[DFT-HSE06] cubic MoTlCs2Br6 (Fm-3m): calculated minimum vertical gap between the valence and conduction bands = 3.38 eV
[DFT-r2SCAN] Y6PuO12 (R-3): calculated minimum vertical gap between the valence and conduction bands = 1.00 eV, calculated energy gap including spin-orbit interaction = 0.90 eV
[DFT-HSE06] Cs3Ho2TmSe6 (C2/m) (remark: 4f levels left out): calculated minimum vertical gap between the valence and conduction bands = 3.06 eV
[r2SCAN+rVV10] spinel MgSc2Se4 (Fd-3m): calculated minimum vertical gap between the valence and conduction bands = 1.50 eV; vs measured: band gap = 2.3 eV (powder, optical absorption)
[DFT-HSE06] tetragonal Hg2GeSiP4 (I-4): calculated minimum vertical gap between the valence and conduction bands = 1.50 eV, calculated energy gap including spin-orbit interaction = 1.49 eV
[DFT-HSE06] tetragonal SnTiO4 (P-421m): calculated minimum vertical gap between the valence and conduction bands = 3.53 eV, calculated energy gap including spin-orbit interaction = 3.53 eV, density ρ = 5.72 g cm⁻³, formation energy ΔEcp relative to the most competing phases = 52 meV atom⁻¹
[DFT-HSE06] Na6BaBr8 (Fm-3m): calculated minimum vertical gap between the valence and conduction bands = 5.32 eV, calculated energy gap including spin-orbit interaction = 5.14 eV, calculated lowest direct bandgap including spin-orbit interaction = 5.14 eV
[DFT-HSE06] tetragonal InLi2Br3 (P-4m2): calculated minimum vertical gap between the valence and conduction bands = 3.88 eV, calculated energy gap including spin-orbit interaction = 3.54 eV
[HSEsol] In2ZrSe3 (P21/m): calculated minimum vertical gap between the valence and conduction bands = 0.45 eV, density ρ = 5.78 g cm⁻³, formation energy ΔEcp relative to the most competing phases = 54 meV atom⁻¹
[DFT-HSE06] orthorhombic KLiMoO4·H2O (Pbca): calculated minimum vertical gap between the valence and conduction bands = 6.10 eV, calculated energy gap including spin-orbit interaction = 6.08 eV
[DFT-r2SCAN] BaSr3Sn2 (Pmc21): calculated minimum vertical gap between the valence and conduction bands = 0.45 eV, calculated energy gap including spin-orbit interaction = 0.43 eV
[DFT-HSE06] monoclinic Zn3SbI3 (Pm): calculated minimum vertical gap between the valence and conduction bands = 1.90 eV, calculated energy gap including spin-orbit interaction = 1.82 eV, calculated lowest direct bandgap including spin-orbit interaction = 1.82 eV